{"compound": "CuGa5S8", "space_group": "P-42m, no. 111", "method": "r²SCAN", "single-crystal elastic constant C11 [GPa]": 81.9, "single-crystal elastic constant C12 [GPa]": 47.9, "single-crystal elastic constant C13 [GPa]": 35.4, "single-crystal elastic constant C33 [GPa]": 76.7, "single-crystal elastic constant C44 [GPa]": 39.8, "single-crystal elastic constant C66 [GPa]": 55.3}
{"compound": "fcc Ca", "space_group": "Fm-3m", "method": "RPBE", "mean atomic volume [Å3/atom]": 44.4, "experiment": "volume 43.63 Å³/atom (299 K, diffraction)"}
{"compound": "SrScO(BO3)", "space_group": "Pnma, no. 62", "system": "calculated at 600 K", "method": "r²SCAN", "frequency ω at which the normalized cumulative κL of 100 nm grains reaches 50% [1/cm]": 86, "frequency ω at which the normalized cumulative κL of 100 nm grains reaches 90% [1/cm]": 254}
{"compound": "Li2Mg3NpS6", "space_group": "C2/m, no. 12", "method": "r²SCAN", "spacing between the uppermost valence band and the next one of like spin [eV]": 0.00}